tetragonal Ca3Sc (#123)
functional: r2SCAN
maximum magnetic moment on an individual atom: 0.95 μ_B
saturation magnetic polarisation Js: 0.00 T
magnitude of the spin polarization at the Fermi level: 0.00 %
lowest energy among non-FM spin configurations, referenced to FM: -96 meV per magnetic atom

orthorhombic Ti2Zn3Al3 (#47)
functional: r2SCAN
elastic modulus c11: 220 GPa
elastic modulus c12: 67.3 GPa
elastic modulus c13: 63.5 GPa
elastic modulus c22: 216 GPa
elastic modulus c23: 64.6 GPa
elastic modulus c33: 217 GPa

tetragonal BaNb2O6 (#123)
functional: PBEsol
remark: doubtful
average electron effective mass: 0.38 m₀

tetragonal SrZrN2 (#129)
functional: HSE06
calculated band-gap energy: 2.31 eV

La3Ti2O7 (I4/mmm), (101) surface, ending in O over La, O and TiO
functional: r2SCAN
work function φ: 1.62 eV

monoclinic PdGa2Al8 (#12)
functional: r2SCAN
free-carrier plasma energy without interband screening: 8.19 eV
lowest principal unscreened plasma frequency: 7.57 eV
energy of the lowest plasmon mode: 15.41 eV
quasi-static Q_LSPR (−ε1/ε2) at 633 nm: 1.2
opaque-surface solar absorptance α_sol: 15 %
luminous transmittance of a 10 nm thick film: 10 %

cubic V3W5 (#229), hafnium replacing vanadium (Hf_V), site fraction 1/12
functional: r2SCAN
N(E) within ~0.4 eV of EF: 0.671 states/eV per atom

tetragonal MnAlSi (#129)
functional: r2SCAN
magnetic moment per atom: 0.00 μB per atom

tetragonal Hf5AlPb2 (#140)
functional: r2SCAN
density of states at the Fermi level with spin-orbit coupling: 0.80 per eV per atom

monoclinic SnP2O7 (#14), 119Sn Mössbauer parameters
functional: r2SCAN
Sn IS vs. CaSnO3 or SnO2: -0.37 mm/s
quadrupolar splitting for Sn: 0.29 mm/s
electric field gradient (EFG) Vzz at tin nuclei: -3.04 ×10²¹ V/m²
(Vxx − Vyy)/Vzz at the Sn site: 0.94

orthorhombic Sc2ZnIn3 (#69)
functional: r2SCAN
Re(ε) at 633 nm: 0.46
Im(ε) at 633 nm: 23

LaScGa3 (Cmcm)
functional: r2SCAN
V/N: 22.4 Å³/atom

monoclinic Ti3Si5C8 (#8), germanium replacing silicon (GeSi) (site 5 of 5), site fraction 1/10
functional: mBEEF
remark: doubtful: it includes the strain energy of another functional's geometry
ΔE_sub: 1.37 eV

SrTa2O6 (100) (Pnma) deposited on Ge (110) (Fd-3m)
functional: r2SCAN+rVV10
work of separation (WoS): 0.873 J m⁻²
smallest cross-interface atomic separation: 1.99 Å
interface dipole (ID): -1.52 eV

orthorhombic Zn2AlO2N (#36), carbon replacing nitrogen (CN)
functional: r2SCAN with HSE06 band edges
remark: further charges may be stable
no. of unpaired electrons for defect charge +1: 2
no. of unpaired electrons for defect charge 0: 1
no. of unpaired electrons for defect charge -1: 0.00

monoclinic SrZnS2 (#15)
functional: r2SCAN
ρ: 3.80 g/cm³
formation energy with respect to competing phases: 82 meV atom⁻¹
cohesive energy (E_coh): 3.93 eV/atom

cubic YF3 (#221)
functional: r2SCAN
formation energy per atom: -4.38 eV/atom
observed: YF3 (Pnma): formation enthalpy -1718 kJ/mol (at 298 K)

Rb27Li5Si32 (P1)
functional: HSE06
calculated minimum direct band gap: 2.09 eV
calculated E_gap with SO coupling: 2.06 eV
ρ: 2.50 g/cm³
formation energy with respect to competing phases: 10 meV atom⁻¹

monoclinic RbPbMnCl5 (#15)
functional: r2SCAN+U+rVV10
avg. Bader charge (Rb): 0.88 e
avg. Bader charge (Pb): 1.35 e
avg. Bader charge (Mn): 1.42 e
avg. Bader charge (Cl): -0.73 e

Ga2AlB3N2P4 (Cm)
functional: PET-MAD-S 1.6 (machine-learned potential)
lowest optical phonon frequency at Γ (imaginary shown as negative): 85.28 cm^-1

orthorhombic Rh3PtGe2 (#26)
functional: r2SCAN
shear modulus G: 63.8 GPa
modulus of elasticity: 174 GPa
Poisson's ratio (μ): 0.37
ρ: 12.6 g/cm³
bulk modulus: 213 GPa
elastic anisotropy index Aᵁ: 0.45

orthorhombic RbAgI2 (#63)
functional: r2SCAN+rVV10
distance between the nearest silver and iodine atoms: 2.80 Å
distance between the nearest rubidium and iodine atoms: 3.64 Å

monoclinic Ti5Al2 (#12)
functional: r2SCAN
formation energy per atom: -0.28 eV/atom

monoclinic Sc2(SeO3)2(SeO4) (#14), CB electrons
functional: r2SCAN with spin–orbit coupling
remark: The electrons are so heavy that they may hop rather than move in bands, which the calculation assumes
maximum PF/τ at room temperature: 5.7 ×10¹⁰ W/(m K² s)
maximum PF/τ at 600 K: 5.7 ×10¹⁰ W/(m K² s)
maximum PF/τ at 900 K: 5.1 ×10¹⁰ W/(m K² s)

monoclinic Ti4IrZn (#12)
functional: r2SCAN
avg. Bader vol. (Ir): 24.2 Å³
avg. Bader vol. (Zn): 18.0 Å³

Cu3NiO6 (Cmmm)
functional: r2SCAN
V/N: 9.7 Å³/atom

monoclinic MoMnC(111) slab (#10)
functional: r2SCAN
work function φ: 4.71 eV

FeNbO4 (Pnc2)
functional: HSE06
calculated minimum direct band gap: 3.67 eV
observed: FeNbO4 (alloy, Pbcn): band gap 2.08 eV (photoelectrochemical spectral response)

tetragonal LiAcOI2 (#129)
functional: r2SCAN+rVV10
6d-projected electron count per Ac site in the occupied bands: 1.3
occupied Ac 6d band centre relative to the VBM: -2.72 eV
5f-projected electron count per Ac site in the occupied bands: 0.4
occupied Ac 5f band centre relative to the VBM: -2.16 eV
2p-projected electron count per O site in the occupied bands: 4.6
occupied O 2p band centre relative to the VBM: -2.34 eV

Pd2PtCu3 (Cmmm)
functional: r2SCAN
avg. Bader vol. (Pd): 15.4 Å³
avg. Bader vol. (Pt): 17.2 Å³
avg. Bader vol. (Cu): 10.6 Å³

monoclinic Na2Ca3Si3O10 (#15)
functional: r2SCAN
frequency of the most intense IR-active phonon: 918 cm^-1
infrared intensity IIR of the strongest IR-active phonon: 1625 km/mol
sum of infrared (IR) band intensities: 10396 km/mol
frequency of the highest polar LO mode: 1061 cm^-1

orthorhombic Mg2NiO3 (#71)
functional: r2SCAN+U
average electron effective mass: 6.00 m₀